Computed values

Crystal, Symmetry, System, Functional, Remark, Result, observed
IOCl5, No. 8, -, r2SCAN+D4, -, ρ 2.27 g/cm3; decomposition energy (negative if stable) 106 meV/atom, -
K2TeOF4, No. 63, -, r2SCAN meta-GGA, -, ρ 3.53 g/cm3; decomposition energy (negative if stable) 9 meV/atom; cohesive energy 3.74 eV per atom, -
rhombohedral lanthanum gallate, No. 167, -, the RPA on the volume (on PBEsol's orbitals), -, V0 (RPA) 11.81 Å³/atom, volume 11.91 Å³/atom (diffraction)
NiAgRu2, No. 123, -, DFT (PBEsol), -, electronic DOS in a window of about ±0.2 eV centered on the Fermi energy 1.292 states/eV per atom; average Fermi velocity 3.171 10⁵ m/s; G_Hill 86.78 GPa; isotropic Young's modulus in the Voigt–Reuss–Hill (VRH) scheme 232.5 GPa; single-crystal elastic constant C11 346.9 GPa; single-crystal elastic constant C12 214.4 GPa, -
c-boron phosphide, -, uniaxial [111] strain of +1.2%, GFN1-xTB (tight binding), -, volume per atom 12.1 Å³/atom, unstrained BP (F-43m): volume 11.68 Å³/atom (diffraction)
ZrAl2Si, I4/mmm, -, r2SCAN meta-GGA, -, ρ 4.32 g/cm3; decomposition energy (negative if stable) 43 meV/atom; cohesive energy 4.86 eV per atom; electronic density of states at the Fermi level N(EF) 0.41 per eV per atom, -
Ni2Sc2Se3, No. 44, -, r2SCAN meta-GGA, -, heat of formation -1.19 eV per atom, -
Rb2AuSb, No. 63, temperature: 300, "self-consistent phonons (a learned potential corrected by r2SCAN+rVV10, on DFT's structure as the potential relaxed it when warm)", -, temperature above which the structure is dynamically stable by SCPH with a machine-learning potential corrected to r2SCAN 0.0 K, -
TiAu2Cd, Fm-3m, -, r2SCAN meta-GGA, -, volume per atom 17.6 Å³/atom, -
rubidium aluminum sulfate, No. 164, -, r2SCAN0, -, net magnetic moment μ 0.00 μB/atom, -
LiTlZn2S4, No. 82, start: r²SCAN, G₀W₀@r2SCAN, -, lowest direct Eg^QP (G0W0 from r2SCAN) 2.54 eV; difference between the direct and fundamental band gaps (G0W0 from r2SCAN) 0.00 eV, -
CaBi2Br2, No. 164, -, r2SCAN meta-GGA, -, calculated E_gap 0.84 eV, -
Li2SnSiS4, No. 8, -, r2SCAN+rVV10, -, pressure derivative of the average refractive index (dn/dP) 54.91 10⁻³ per GPa; largest stress-optical coefficient 76.16 per TPa; highest AO figure of merit for longitudinal acoustic waves 225.7 10⁻¹⁵ s³/kg; Brillouin figure (n⁷p²/ρv)_max 3898.5 10⁻⁹ m² s/kg, -
Nb2Cd, No. 69, -, DFT (PBE), -, net magnetic moment μ 0.00 μB/atom, -
FeGa4N5, I-4m2, -, r2SCAN+rVV10, -, heat of formation -0.58 eV per atom, -
RbBiSi2O6, No. 5, -, r2SCAN meta-GGA, -, heat of formation -2.36 eV per atom, -
TaVC2, No. 187, -, DFT (PBE), -, electronic DOS in a window of about ±0.2 eV centered on the Fermi energy 0.578 states/eV per atom; average Fermi velocity 4.401 10⁵ m/s, -
scheelite-type barium molybdate, -, -, PET-OMAD-S (machine-learned potential), without LO-TO splitting, highest phonon wavenumber at q = 0 (without LO–TO splitting) 877 1/cm, highest zone-centre phonon 892 cm⁻¹ (spontaneous Raman)
RbCo2TeO6, No. 149, -, r2SCAN+rVV10, -, ρ 4.72 g/cm3; cohesive energy 4.44 eV per atom, -
rock-salt potassium iodide, -, -, DFT (PBEsol), -, calculated E_gap 3.86 eV, band gap 6.3 eV (direct)
B1 cesium bromide, -, -, SCAN, -, calculated E_gap 4.86 eV, CsBr (Pm-3m): band gap 7.3 eV
CaCoF4, No. 13, -, r2SCAN+U, -, ρ 3.88 g/cm3; decomposition energy (negative if stable) 15 meV/atom, -
TlBa2I5, No. 140, -, DD-r2SCANH with spin-orbit coupling, -, calculated E_gap 3.80 eV, -
Li2GdAu4, No. 139, -, DFT (PBEsol), -, ρ 12.66 g/cm3; electronic density of states at the Fermi level N(EF) 0.46 per eV per atom, -